Simulation summary

ordered In<sub>0.5</sub>Al<sub>0.5</sub>N [P3m1], -1.5% strain applied along the [0001] axis; r²SCAN; volume per atom: 12.9 Å^3/atom
Cu2Ga2Te3S [C2]; r2SCAN+rVV10; mean onsite force constant of the copper atoms: 70 N/m; mean onsite force constant of the gallium atoms: 135 N/m; mean onsite force constant of the tellurium atoms: 139 N/m; mean onsite force constant of the sulfur atoms: 147 N/m
Cs2S5 [P212121]; HSE06; electronic part of the relative permittivity (ε<sub>el</sub>): 3.61; refraction index: 1.90; optical birefringence: 0.121; normal-incidence reflectivity from ε<sub>∞</sub>: 0.096; α<sub>el</sub>: 24.3 Å³ per formula unit
magnesium tin bromide (MgSnBr<sub>6</sub>) [R-3], (0001) plane strained biaxially by +3%; HISS+SOC; computed VBM–CBM gap: 2.68 eV
francium silver bismuth chloride (Fr<sub>2</sub>AgBiCl<sub>6</sub>) [Fm-3m]; GAM (remark: doubtful: it includes the strain energy of another functional's geometry); E<sub>f</sub>: -1.38 eV atom⁻¹
rubidium chromium tungsten oxide (RbCrW<sub>2</sub>O<sub>8</sub>) [P-3m1]; r2SCAN+U shifted to the HSE06 gap; optical absorption edge at 1 μm⁻¹ (direct transitions only): 4.90 eV; computed energy difference ΔE (absorption onset minus band gap): 0.22 eV; optical absorption edge at 10 μm⁻¹ (direct transitions only): 5.53 eV; linear absorption coefficient (direct transitions, 589 nm): 0.00 per μm; ideal solar cell efficiency for a 0.5 μm thick absorber with direct absorption only: 0.0 %
CaRhO<sub>6</sub>Br [P312]; PBEsol (remark: doubtful: two programs disagree under PBEsol); E<sub>f</sub>: -0.99 eV atom⁻¹
magnesium copper phosphide (Mg<sub>2</sub>Cu<sub>3</sub>P) [R-3m]; r2SCAN+D3(BJ)-ATM; computed VBM–CBM gap: 0.00 eV
barium bismuth oxide (Ba<sub>2</sub>Bi<sub>2</sub>O<sub>7</sub>) [Imma]; HSE06; computed VBM–CBM gap: 1.43 eV
(001) tetragonal strontium stannate surface [I4/mcm], outermost layer SnO<sub>2</sub>, subsurface SrO, from the bulk band edges; HSE06; valence band maximum below the vacuum level: 6.61 eV; vs experiment: SrSnO3 (Pnma): surface ionisation energy 7.923 eV (film, 11 nm, in situ UPS)
Y<sub>4</sub>Rh<sub>3</sub>Pd intermetallic [P4/mmm]; PET-OMat-S (machine-learned potential); lowest optical-branch frequency at the BZ center (negative for an imaginary mode): 78.90 cm⁻¹
NiRh4Ga3 [R-3m]; r²SCAN; reflectivity at 450 nm: 55 %; reflectivity at 550 nm: 54 %; reflectivity at 633 nm: 54 %; reflectivity at 650 nm: 54 %
gamma-zirconium monohydride [P4<sub>2</sub>/mmc]; r²SCAN; mean density of states in a window of roughly ±0.2 eV centred on E<sub>F</sub>: 0.436 states/eV per atom
RbNa2SbO4 [I-42m], +3% biaxial strain in the (001) plane; HSE06+BSE (remark: doubtful: the reference from which the result counts may be unsound); lowest direct exciton binding energy: 1.671 eV
Y6Sn2BiSe3 [C2/m]; r2SCAN+rVV10; ε′(633 nm): 6.9; imaginary permittivity ε″ at 633 nm: 11
TlRuCrO6 [P-31m]; SevenNet-0 (machine-learned potential); volume per atom: 12.3 Å^3/atom